DFT results

Compound & Space group & System & lab value & Theory & Result \\
\hline
Ga$_2$BP$_3$ & P3m1 & -1.2% uniaxial strain along [0001] & - & GW (G0W0 from HSE06) & computed smallest direct gap 1.937 eV \\
TiCs$_2$Br$_4$I$_2$ & C2/m & on the lattice of Rb2TiBr4I2 & - & M08-HX & computed smallest direct gap 5.106 eV \\
HgCdS$_2$ & R3m & on the lattice of CdHgSe2 & - & DFT (r2SCAN) & computed smallest direct gap 0.289 eV \\
InCuMg$_2$S$_4$ & I$\bar{4}$2m & - & - & hybrid DFT (HSE06) & computed smallest direct gap 2.427 eV \\
In$_2$Si$_4$O$_{11}$ & P$\bar{1}$ & - & - & sX-LDA & computed smallest direct gap 3.730 eV \\
CdGeP$_2$ chalcopyrite & - & -1% biaxial strain in the (110) plane & unstrained CdGeP2 (I-42d): band gap 1.8 eV & HISS & computed smallest direct gap 2.180 eV; energy relative to the unstrained cell 2.258 meV/atom; mean in-plane stress, positive in tension -1.646 GPa \\
AlInS$_2$ & Cm & - & - & evGW0@r2SCAN & computed smallest direct gap 2.065 eV \\
Mg2LaTaO6 & R-3 & - & - & DFT (r2SCAN) & computed smallest direct gap 4.833 eV \\